Crystal, Symmetry, System, Theory, Remark, Result, experiment
CuSn2As3, Cc, -, r²SCAN+rVV10, -, elastic modulus c46 -10.3 GPa, -
V6MoFe5, Immm, -, r2SCAN meta-GGA, -, N(E_F) 0.77 per eV per atom, -
Ir2Ni3, I4/mmm, -, r2SCAN meta-GGA, -, electronic density of states near the Fermi level (within about 0.4 eV) 1.413 states/eV per atom, -
C18H17BrOTi, P-1, -, r²SCAN+rVV10, -, electron effective mass m_e* at 10° from c 7.3 m_0; effective mass of electrons (10° from the normal to the a–c plane) 13 m_0, -
Rb2NaVOF5, I4mm, at 300 K, r²SCAN+U, -, percentage ratio of third-order to harmonic forces under classical thermal sampling 18; four-phonon share of heat-carrying phonon scattering in per cent 17; coherence contribution to lattice thermal conductivity in percent 9, -
Bi2Se3, P21/m, "-4.5% biaxial strain in the (100) plane, other dimensions held", DFT (PBEsol), doubtful, static k value 46.6, "unstrained Bi2Se3 (rhombohedral tetradymite, R-3m): static permittivity = 113 (in the basal plane)"
Mn2CrAl, Fm-3m, -, r2SCAN meta-GGA, -, net magnetic moment μ 1.09 μ_B/atom, -
CoB, P63/mmc, -, DFT-LDA, -, formation enthalpy -0.38 eV atom⁻¹, -
Ag2CdGeS4, Pna21, Ni_Ge, "the study of a defect (r²SCAN, against HSE06's band edges)", -, defect formation enthalpy at mid-gap E_F under the growth conditions most favourable to the defect 1.44 eV, -
Sr7Al12WO24Se2, Cm, -, HSEsol, -, calculated energy gap 1.78 eV, -
Sc4Sn2CN, P-3m1, -, r2SCAN meta-GGA, -, ħΩ_p 4.3 eV; r.m.s. band velocity at the Fermi level 0.51 ×10⁶ m/s; ω_log 21 meV; coupling-weighted RMS phonon energy 33 meV; EPC constant λ × second moment of the phonon energy ⟨ω²⟩ 340 meV²; median phonon energy weighted by α²F(ω)/ω 20 meV, -
BiGeTe3, R-3, temperature: 300, r²SCAN+rVV10, -, c-axis lattice thermal conductivity at 300 K from the Boltzmann transport equation with r2SCAN 0.84 W/m-K, -